{"compound": "NaHoS2", "space_group": "R-3m, no. 166", "method": "r²SCAN", "m*_DOS (electrons) [m_e]": 1.4, "N_C (300 K) [cm⁻³]": 4.1e+19, "gap to the next-higher conduction band [eV]": 2.78, "hole mass [m_e]": 0.98, "hole density-of-states effective mass [m_e]": 1.9, "valence-band effective DOS at 300 K [cm⁻³]": 6.8e+19}
{"compound": "Na2CaMnF6", "space_group": "R3, no. 146", "method": "r2SCAN+SOC", "spin magnetization μ₀M [T]": 0.42}
{"compound": "a-Hf–Zr–Ba–O (16.7 at.% Hf, 10.5 at.% Zr, 9.1 at.% Ba and 63.6 at.% O)", "method": "r2SCAN+rVV10", "remark": "a learned potential made the glass", "glass-limit thermal conductivity at 300 K from Cahill's formula [W/mK]": 0.75, "glass-limit thermal conductivity from Cahill's formula for T ≫ Θ_D [W/mK]": 0.80, "longitudinal sound velocity [km s⁻¹]": 4.30, "transverse sound velocity v_t [km s⁻¹]": 2.24}
{"compound": "ZrAg5O3", "space_group": "P31m, no. 157", "method": "r²SCAN", "volume per atom [Å³/atom]": 15.3}
{"compound": "Au2SnMoS6", "space_group": "P1", "method": "r2SCAN+rVV10", "ρ [g/cc]": 6.01, "signed distance to the hull of all other phases (positive above) [meV atom⁻¹]": 62, "atomisation energy per atom [eV per atom]": 3.98}
{"compound": "Fm-3m Cu(100)/Pa-3 SrN2O6(100) contact", "method": "r2SCAN+rVV10 with HSE06 band edges", "remark": "this method failed a lab check: a barrier's change between two metals on one substrate", "barrier height Φ_Bn [eV]": 0.744, "barrier height Φ_Bp [eV]": 5.04}
{"compound": "AuIrTe2", "space_group": "R-3m, no. 166", "method": "r2SCAN+rVV10", "E_hull [meV atom⁻¹]": 124, "atomisation energy per atom [eV per atom]": 4.24, "ρ [g/cc]": 9.99, "formation energy with SOC [eV per atom]": -0.100}
{"compound": "Mg6MnVO8", "space_group": "P4/mmm, no. 123", "method": "r2SCAN+U shifted to the HSE06 gap", "direct absorption onset at α = 1 μm⁻¹ [eV]": 3.63, "calculated absorption onset energy minus bandgap [eV]": 0.81, "direct absorption onset at α = 10 μm⁻¹ [eV]": 4.35, "α_dir(589 nm) [per μm]": 0.00, "ideal PCE at 0.5 μm absorber thickness (direct transitions only) [%]": 0.6}
{"compound": "SrAuZn2Ge", "space_group": "I4mm", "method": "r²SCAN", "formation energy [eV per atom]": -0.53}
{"compound": "RbNa2LaCl6", "space_group": "R3", "method": "r2SCAN+rVV10", "hole effective mass m_h* in the (001) plane [m_e]": 7.3, "m_h* along c [m_e]": 28}
{"compound": "B2 YIr", "method": "r2SCAN0", "volume per atom [Å³/atom]": 19.8, "experimental value": "volume 19.65 Å³/atom (diffraction)"}
{"compound": "BaSrTeSe", "space_group": "R3m, no. 160", "system": "temperature: 300 K", "method": "r2SCAN+rVV10", "intragranular κ_lat along the a axis (grain size 100 nm) [W/mK]": 3.6, "intragrain lattice thermal conductivity along b for a grain size of 100 nm [W/mK]": 3.6, "intragrain lattice thermal conductivity along c for a grain size of 100 nm [W/mK]": 3.9}
{"compound": "SrNiIn3", "space_group": "I4mm, no. 107", "method": "r²SCAN", "average imaginary part of the interband relative permittivity (800–2500 nm)": 29}
{"compound": "Mg3Ni2Si4", "space_group": "C2/m, no. 12", "method": "r²SCAN", "imaginary part of the interband dielectric function at 0.5 eV": 69, "imaginary part of the interband dielectric function at 0.75 eV": 42, "imaginary part of the interband dielectric function at 1 eV": 27, "imaginary part of the interband dielectric function at 1.25 eV": 17, "imaginary part of the interband dielectric function at 1.5 eV": 14, "imaginary part of the interband dielectric function at 2 eV": 16}
{"compound": "CoAlF6", "space_group": "P-1", "method": "r2SCAN+U", "energy separation to the next valence band of the same spin [eV]": 0.28}
{"compound": "Ti2MnPt9", "space_group": "P4/mmm, no. 123", "method": "r²SCAN", "electronic DOS at the Fermi energy [per eV per atom]": 0.58}
{"compound": "CoSnSi", "space_group": "P21/m", "method": "MACE-MPA-0 (machine-learned potential)", "minimum optical phonon frequency ω_min at the Γ point (imaginary modes negative) [cm⁻¹]": 79.61}
{"compound": "KBH4", "space_group": "P4_2/nmc, no. 137", "system": "Ca dopant on a K site", "method": "r2SCAN with HSE06 band edges", "remark": "further charges may be stable", "E_ZPL (hole capture, initial charge 0) [eV]": 5.84, "E_rel (h⁺ capture at q = 0) [eV]": 0.68, "⟨ħω⟩ (h⁺ capture, initial q = 0) [meV]": 80, "lower limit of the Huang-Rhys parameter for hole capture at q = 0": 8.5, "classical hole capture barrier (q = 0) [eV]": 9.77, "vertical emission energy for radiative hole capture by the 0 state [eV]": 5.16}
{"compound": "Rb4SrU3S12", "space_group": "Im-3m, no. 229", "method": "r2SCAN+rVV10", "formation energy [eV per atom]": -1.53}
{"compound": "La5Sc4Ag4", "space_group": "I4/m", "method": "r²SCAN", "plasma frequency [eV]": 1.69, "Fermi-surface rms average of v_F [×10⁵ m/s]": 1.99, "electrical resistivity times electron MFP [×10⁻¹⁶ Ω m²]": 37.3, "smallest principal plasma frequency [eV]": 1.64, "highest plasma frequency ω_p in any direction [eV]": 1.71, "ρλ along the most favorable axis [×10⁻¹⁶ Ω m²]": 36.8}
{"compound": "monolayer PtSeTe stacked on monolayer W0.75Mo0.25S2", "method": "r2SCAN+rVV10", "E_b [meV Å⁻²]": 15.94, "interlayer separation [angstrom]": 3.617, "interface dipole (ID) [eV]": -0.089}
{"compound": "V2Co3NiSi6", "space_group": "R3m, no. 160", "system": "neutral vanadium on the Si site (site 6 of 6), periodic cell with 36 atoms", "method": "PBEsol", "electronic DOS in a window of about ±0.4 eV centered on the Fermi energy [states/eV per atom]": 0.550}
{"compound": "LaSmSiO5", "space_group": "P2_12_12_1, no. 19", "method": "r²SCAN", "volume per atom [Å³/atom]": 14.1}
{"compound": "LuBi2O4I", "space_group": "P4/mmm, no. 123", "system": "electrons", "method": "HSE06+SOC", "Seebeck coefficient S at T = 900 K and doping concentration 1e+18 cm⁻³ [μV K⁻¹]": -474, "Seebeck coefficient S at T = 900 K and doping concentration 1e+19 cm⁻³ [μV K⁻¹]": -280, "Seebeck coefficient S at T = 900 K and doping concentration 1e+20 cm⁻³ [μV K⁻¹]": -111}
{"compound": "V6Mo", "space_group": "C2/m", "method": "r²SCAN", "bulk modulus B_0 [GPa]": 156}
{"compound": "Sc3Fe8Zn", "space_group": "R3m, no. 160", "method": "r²SCAN", "modulus of rigidity [GPa]": 65.8, "Young's modulus of elasticity [GPa]": 167, "Poisson ratio": 0.27, "ρ [g/cc]": 6.30, "bulk modulus (K) [GPa]": 120, "universal elastic anisotropy index": 0.25}
{"compound": "Sc6PtSe2", "space_group": "P-62m", "method": "r²SCAN", "N(E_F) with SOC [per eV per atom]": 0.93}
{"compound": "AlB2-type CrB2", "system": "(0001) slab, outermost layer 2 B, subsurface Cr", "method": "r²SCAN", "work function Φ [eV]": 6.47, "experimental value": "CrB2 (P6/mmm): work function 3.1 eV (thermionic emission)"}
{"compound": "RhPd3Cu2", "space_group": "P4/mmm, no. 123", "method": "r²SCAN", "plasma frequency [eV]": 5.95, "Fermi-surface rms average of v_F [×10⁵ m/s]": 5.78, "electrical resistivity times electron MFP [×10⁻¹⁶ Ω m²]": 9.29, "smallest principal plasma frequency [eV]": 5.38, "highest plasma frequency ω_p in any direction [eV]": 6.22, "ρλ along the most favorable axis [×10⁻¹⁶ Ω m²]": 8.00}
{"compound": "Sr2IrPd3Ga4", "space_group": "P-4m2, no. 115", "method": "r²SCAN", "imaginary part of the interband dielectric function at 0.5 eV": 99, "imaginary part of the interband dielectric function at 0.75 eV": 72, "imaginary part of the interband dielectric function at 1 eV": 36, "imaginary part of the interband dielectric function at 1.25 eV": 32, "imaginary part of the interband dielectric function at 1.5 eV": 23, "imaginary part of the interband dielectric function at 2 eV": 14}
{"compound": "Fe5Ir3", "space_group": "Cmmm, no. 65", "method": "r²SCAN", "modulus of rigidity [GPa]": 114, "Young's modulus of elasticity [GPa]": 295}
{"compound": "orthorhombic BaSi2", "space_group": "Pnma, no. 62", "system": "temperature: 600 K", "method": "r²SCAN", "cubic force at classical thermal amplitudes (% of harmonic)": 28, "four-phonon scattering as a percentage of all scattering of heat-carrying phonons": 9, "wave-like tunneling share of κ_L in percent": 18}